Crystal; Space group; System; Method; Result; experiment
SnClF; P4/nmm, No. 129; -; r²SCAN+rVV10 with independent particles and HSE06's gap, at long wavelengths; "zero-frequency birefringence at the independent-particle level 0.191; zero-frequency IPA refractive index n(0) 2.21"; -
Mg3Co2O6; C2/m, No. 12; (021) slab, ISPIN = 1; r²SCAN; E_surf 1.55 J/m^2; -
NiPdS2; Pmmm, No. 47; -; PBE; computed band-gap energy 0.00 eV; -
RuCrCoSi; F-43m, No. 216; -; PBEsol; "elastic stiffness c12 237.6 GPa; elastic stiffness c44 133.8 GPa; max. atomic spin moment m_s 1.821 μB; Poisson's ratio ν_H in the Hill approximation 0.362; polycrystalline P-wave velocity 6.579 km s⁻¹; transverse wave speed c_T in a polycrystalline solid 3.056 km s⁻¹"; -
ThAu2Al2; P4/nmm, No. 129; -; anisotropic Eliashberg theory in PBEsol; critical temperature within the anisotropic Migdal–Eliashberg formalism 0.0 K; -
Rb2AgRuBr6; P-3m1, No. 164; -; r²SCAN; "crystal density 4.35 g/cm^3; energy above the convex hull of competing phases 19 meV/atom; cohesive energy 2.93 eV atom⁻¹"; -
CdFeIn2Cl4; I-4, No. 82; -; r²SCAN+rVV10; "maximum atomic magnetic moment μ_max 3.34 μB; magnetic polarization J 0.12 T; energy change from FM to the most stable non-FM ordering 0.0 meV per magnetic atom"; -
MnHF; Pmn2_1, No. 31; double counting: following, kelvin: 600; PBEsol+DMFT at 600 K; smaller of the magnetic-ion shares of the valence and conduction band edge states in DMFT, taken as 0 when no gap exists or a wide band sets it 46 %; -
Ac2CoFeO6; Fm-3m, No. 225; -; r²SCAN+U; mean atomic volume 12.0 Å^3/atom; -
FrHBr2; C2/m, No. 12; -; DD-r²SCANH with spin-orbit coupling; computed band-gap energy 6.69 eV; -
Th2GeO2; I4/mmm, No. 139; -; r²SCAN; formation energy -2.78 eV atom⁻¹; -
Ti2AlC MAX phase; P63/mmc; -; PBEsol; "crystal density 4.107 g/cm^3; mean NN distance 2.285 Å; lattice parameter a 3.037 Å; lattice constant c 13.64 Å; avg. NN distance at the Al site (12 neighbors) 2.954 Å"; density 4.1 g/cm³ (211 MAX phase), a = 3.04, c = 13.6 Å (powder, XRD)
As3PO2S4; P-1, No. 2; -; r²SCAN+D4; net magnetization 0.00 μ_B/atom; -
SrAcVTcO6; P2_1/m, No. 11; -; r²SCAN; mean atomic volume 12.4 Å^3/atom; -
RaNbO3; Pm-3m, No. 221; -; r²SCAN; mean atomic volume 14.2 Å^3/atom; -
Li2AuSb; F-43m; -; r²SCAN; mean atomic volume 17.6 Å^3/atom; volume 16.71 Å³/atom (diffraction)